Computed values

DFT-r2SCAN gives PtSbAs [P2_1/c] an imaginary part of the interband dielectric function at 3 eV of 25 and an imaginary part of the interband dielectric function at 5 eV of 9.4. DFT-r2SCAN gives ZrYSi2 [Amm2] an unscreened intraband plasma energy of 3.27 eV, a smallest principal Drude plasma energy ħω_p of 2.35 eV, a lowest-energy plasmon of 16.48 eV, a solar absorptance of an opaque sample of 50 %, a T_lum (film thickness 10 nm) of 28 % and a spectral extent of optical hyperbolicity of 0.00 eV. r2SCAN+rVV10 gives amorphous Zr35Hf25La25Ti15 oxide (remark: a learned potential made the glass) a constant-volume specific heat (harmonic approximation, 500 K) of 0.435 J/g·K and a constant-volume specific heat (harmonic approximation, 600 K) of 0.448 J/g·K. r2SCAN+rVV10 with HSE06 band edges gives F replacing S in Ge4Se3S [P-1] a zero-phonon transition energy for electron capture by the q = 0 defect of 0.75 eV, a relaxation energy for electron capture in charge state 0 of 0.36 eV, an average phonon energy ⟨ħω⟩ for electron trapping at a defect of charge 0 of 9 meV, a S (Huang–Rhys, lower bound) for e⁻ capture at q = 0 of 38.0, a classical barrier height E_b for radiationless electron capture at defect charge 0 of 0.11 eV and a luminescence peak if a centre of charge 0 captures an electron radiatively of 0.39 eV. DFT-r2SCAN gives PdRhY2 [P4/mmm] a spectral extent of optical hyperbolicity of 0.00 eV and a mean interband ε″ (800–2500 nm) of 22. PBE+D3 gives In2EuAs2 [P6_3/mmc] a magnetic moment per atom of 1.40 μB/atom. In the lab, it shows a saturation moment per atom of 1.4 μB (hexagonal, single crystal, in a saturating field, 5 K, SQUID magnetisation). r2SCAN+rVV10 gives Sr5Te4S [I4/mmm] a K/μ of 1.55, a compressional wave velocity of 3.93 km/s, a sound velocity v_T (shear mode) of 2.32 km/s, an average sound speed v_avg of 2.57 km/s, a Debye characteristic temperature of 233 K and an amorphous limit of the lattice thermal conductivity of 0.44 W/(m K). DFT-r2SCAN predicts that Rh4Mn3V [Pmmm] has a N(E_F) of 0.43 per eV per atom.